Q: What does r²SCAN+rVV10 give for PdVSe5 [Cmcm]?
A: The 4d-projected local density of states at the Fermi level per eV per palladium atom is 0.16, the 3d-projected local density of states at the Fermi level per eV per vanadium atom is 0.26 and the 4p-projected local density of states at the Fermi level per eV per selenium atom is 0.23.

Task: estimate the r²SCAN+U result for MnGa2TeO8 [Cmmm].
Answer: shear modulus G 111 GPa, Young's modulus (Y) 281 GPa, Poisson's ratio 0.27, crystal density 6.10 g cm⁻³, bulk modulus B 190 GPa and universal elastic anisotropy (A_U) 1.7

Task: estimate the r²SCANh result for Si5C4Ge [I-4].
Answer: calculated direct gap E_g,dir 1.872 eV

Task: estimate the r²SCAN result for Ba5Eu8Zn4O21 [I4/m].
Answer: principal component of the electric field gradient at the zinc site 3.49 ×10²¹ V/m², η_Q(Zn) 0.38, modulus of the zinc nuclear quadrupole coupling e²Qq/h 10.3 MHz and Zn NQR frequency ν_NQR (highest line) 3.01 MHz

Q: What does GGA-PBEsol give for Ti4NbN4 [I4/m]?
A: The average volume per atom is 10.5 Å³/atom.

Task: estimate the r²SCAN result for ScMgZr2O [P4/mmm].
Answer: principal component of the electric field gradient at the scandium site -1.97 ×10²¹ V/m², η_Q(Sc) 0.00, modulus of the scandium nuclear quadrupole coupling e²Qq/h 10.5 MHz, Sc NQR frequency ν_NQR (highest line) 2.25 MHz, principal component of the electric field gradient at the magnesium site -0.26 ×10²¹ V/m² and η_Q(Mg) 0.00

Q: What does PET-MAD-S 1.6 (machine-learned potential) give for Ti4Pt5Pd [P4/mmm]?
A: The stiffness matrix element C44 is 85.76 GPa, the Poisson's ratio from the Hill-averaged bulk and shear moduli is 0.342, the longitudinal wave velocity of the polycrystalline aggregate is 4.361 km/s, the polycrystalline transverse sound velocity is 2.136 km/s and the θ_D from elastic constants is 287.4 K.

Task: estimate the r²SCAN+rVV10 with HSE06 band edges result for a Te-on-Sb antisite defect (Te_Sb) in ScSbTe3 [Pnma] (in the growth that favours it most).
Answer: E_form at the VBM (q = +1) 0.31 eV, E_form at the VBM (q = 0) 0.85 eV and E_form at the VBM (q = -1) 1.47 eV

Q: What does DD-RSH-CAM give for pyrochlore gadolinium stannate?
A: The calculated widest DOS gap near the Fermi level E_F is 5.540 eV, the calculated E_LUMO − E_HOMO is 5.540 eV and the maximum atom-resolved spin moment is 6.981 μ_B.
When it is measured, the band gap is 4.9 eV (experimental value quoted from Pei et al.) and the ordered moment is 6 μB (pyrochlore, for Gd, 0.1 K, powder neutron diffraction).

Q: What does GGA-PBEsol give for Ba7Cu24ZnO32 [Fmm2] (remark: the magnetic order is undecided)?
A: The net magnetization is 0.00 μB/atom.

Task: estimate the r²SCAN result for Tm6Ni2Ga [Immm].
Answer: spectral width of the hyperbolic region 0.00 eV, chroma 5, lightness index L* 79, a* 0.00, CIE b* 5 and minimum ħω_p over polarizations 1.63 eV

Q: What does r²SCAN shifted to the HSE06 gap give for Sr3ZnSi2 [P21/c]?
A: The calculated optical absorption onset relative to E_g is 0.08 eV, the E_onset (direct absorption, α = 10/μm) is 1.28 eV, the optical absorption coefficient for vertical transitions at a wavelength of 589 nm is 35 per μm and the ideal solar cell efficiency η (thickness L = 0.5 μm, direct absorption) is 30.2 %.

Task: estimate the GGA-PBEsol result for BaAuSeF [P4/nmm].
Answer: formation energy per atom -1.94 eV atom⁻¹

Task: estimate the r²SCAN+rVV10 shifted to the HSE06 gap result for C12H15ClN4O7 [P-1].
Answer: refractive index n (λ → ∞) 1.85, clamped-ion dielectric permittivity ε(∞) 3.43, refractive index n (λ = 589 nm) 2.07, birefringence in the long-wavelength limit 0.501, refractive-index anisotropy at 589 nm 0.896 and E_onset (direct absorption, α = 1/μm) 2.28 eV

Q: What does r²SCAN give for PbCu2O2 [C2/c]?
A: The formation energy per atom is -0.79 eV atom⁻¹.

Task: estimate the r²SCAN+rVV10 with HSE06 band edges result for a vacancy on the Sr sublattice (V_Sr) in Ra2SrSe3 [P-3m1].
Answer: luminescence band width at 300 K for capture of an electron by the defect with charge -1 0.37 eV